Computed values

## As2CaZn2 (P-3m1, no. 164)
DFT-r2SCAN results
harmonic mean of the directional hole effective masses: 0.181 m0

## B3 zinc monoxide, +3% biaxial strain in the (111) plane
DFT-PBEsol results
harmonic mean of the directional hole effective masses: 0.321 m0
strain energy Es: 15.53 meV/atom
average in-plane stress (σxx + σyy)/2 (tensile > 0): 7.081 GPa
experiment: unstrained ZnO (P63mc): hole mass 0.59 m_e (overall value)

## rutile magnesium difluoride, -1% uniaxial strain along [001]
DFT-PBEsol results
harmonic mean of the directional hole effective masses: 2.936 m0
strain energy Es: 0.787 meV/atom
applied uniaxial stress (σ > 0 for tension): -1.645 GPa

## Hf3TiS8 (I-42m)
DFT-PBEsol results
harmonic mean of the directional hole effective masses: 0.476 m0

## Al2GaInN4 (P-42m, no. 111)
DFT (LDA) results
harmonic mean of the directional hole effective masses: 0.503 m0

## cubic boron monoarsenide (F-43m, no. 216)
DFT-PBEsol results
harmonic mean of the directional hole effective masses: 0.231 m0
Hill-averaged shear modulus GH: 128.0 GPa
E_VRH: 294.7 GPa
C11: 277.0 GPa
C12: 72.88 GPa
experiment: shear modulus 128 GPa (zincblende, single crystal, averaged), Young's modulus 388 GPa (cubic, single crystal), C11 285 GPa (zinc blende, single crystal, surface acoustic waves and picosecond ultrasonics), C12 76 GPa (single crystal, 295 K, picosecond interferometry)

## BaCaO6Sn2 (P4/mmm, no. 123), on the lattice of BaPbSn2O6
DFT-PBEsol results
remark: doubtful
harmonic mean of the directional hole effective masses: 1.715 m0

## AgFSSr (P4/nmm, no. 129)
LAK results
harmonic mean of the directional hole effective masses: 0.991 m0

## rock salt magnesium selenide (Fm-3m, no. 225), +3% uniaxial strain along [110]
RPBE+D3+SOC results
harmonic mean of the directional hole effective masses: 0.339 m0
strain energy Es: 5.832 meV/atom
applied uniaxial stress (σ > 0 for tension): 2.991 GPa

## AlO6Pb2Ta (P4/mmm, no. 123)
DFT-r2SCAN results
harmonic mean of the directional hole effective masses: 0.502 m0

## antiperovskite Ca3NSb, -3% biaxial strain in the (111) plane, other dimensions held
DFT-r2SCAN results
harmonic mean of the directional hole effective masses: 0.192 m0
strain energy Es: 21.77 meV/atom
average in-plane stress (σxx + σyy)/2 (tensile > 0): -5.489 GPa

## AlN4Sc3 (I4/mmm, no. 139), +0.5% biaxial strain in the (001) plane
DFT-PBE results
harmonic mean of the directional hole effective masses: 0.339 m0

## sodium indate (R-3m, no. 166), -0.75% uniaxial strain along [0001]
GLLB-SC results
remark: doubtful
harmonic mean of the directional hole effective masses: 1.831 m0

## boron nitride (Fmm2, no. 42), -3% uniaxial strain along [010], other dimensions held
r2SCAN+rVV10 results
harmonic mean of the directional hole effective masses: 0.921 m0
strain energy Es: 1.639 meV/atom
applied uniaxial stress (σ > 0 for tension): -1.475 GPa

## CdO2Sn (P4/nmm, no. 129), at 2 GPa
rVV10 results
harmonic mean of the directional hole effective masses: 0.840 m0

## KLiTe (P4/nmm, no. 129), at 1 GPa
rev-vdW-DF2 results
remark: doubtful
harmonic mean of the directional hole effective masses: 0.612 m0

## O12Sr4Ti3Zr (Pmmm, no. 47), -0.5% biaxial strain in the (010) plane
DFT-PBEsol results
harmonic mean of the directional hole effective masses: 1.261 m0
strain energy Es: 0.801 meV/atom
average in-plane stress (σxx + σyy)/2 (tensile > 0): -1.809 GPa

## N2NaTa (R-3m, no. 166)
SCAN results
harmonic mean of the directional hole effective masses: 0.360 m0

## NaCl-type calcium monosulfide, +1.5% biaxial strain in the (001) plane, other dimensions held
GLLB-SC results
harmonic mean of the directional hole effective masses: 0.609 m0

## silicon(IV) sulfide (P3221, no. 154)
DFT-PBEsol results
remark: doubtful
harmonic mean of the directional hole effective masses: 2.930 m0

## Br3Cl3Cs2Pb2 (Cm, no. 8), -1.6% biaxial strain in the (100) plane
DFT-PBEsol results
harmonic mean of the directional hole effective masses: 0.159 m0

## HgPbTe2 (R3m, no. 160), 2D sheet, 1 layer
optB86b-vdW results
harmonic mean of the directional hole effective masses: 0.084 m0

## CNNaO (R3m, no. 160), +0.5% biaxial strain in the (0001) plane
DFT (LDA) results
harmonic mean of the directional hole effective masses: 2.240 m0

## indium sesquitelluride, 2D sheet
DFT-PBE results
remark: doubtful
harmonic mean of the directional hole effective masses: 0.329 m0